First-principles data

Formula  Symmetry  System  Theory  Remark  Highest zone-center phonon frequency [cm⁻¹]  lab value
NaLuCl$_4$  Pbcn  -  r2SCAN+rVV10  without LO-TO splitting  301  -
L-Mg$_2$NF  -  at a pressure of 20 GPa  r2SCAN  without LO-TO splitting  711  -
LaAuSO$_2$  P2$_1$  -  PBEsol  without LO-TO splitting  573  -
In$_2$Se  R-3m  -  PBEsol  without LO-TO splitting  144  -
MgFeGaO$_4$  P4$_1$22  -  r2SCAN  without LO-TO splitting  719  -
CrP$_2$O$_8$  C2/c  -  r2SCAN+U  without LO-TO splitting  1114  -
HfTaNbIr  F-43m  -  PET-OMAD-S (machine-learned potential)  without LO-TO splitting  211  -
Zr$_5$TaAu$_2$  P-4m2  -  PBEsol  without LO-TO splitting  259  -
ZrTi$_3$N$_2$  Imma  at a pressure of 4 GPa  PET-OMat-S (machine-learned potential)  without LO-TO splitting  621  -
In$_5$GaAs$_3$P$_3$  P3m1  -  r2SCAN  without LO-TO splitting  333  -
brookite (TiO$_2$)  -  ε_[001] = -1.6%, uniaxial  r2SCAN+D3(BJ)-ATM  without LO-TO splitting  878  unstrained TiO2 (rutile, P42/mnm): highest zone-centre phonon = 826 cm⁻¹ (Raman)
PbAl$_2$S$_4$  Cccm  -  r2SCAN  without LO-TO splitting  513  -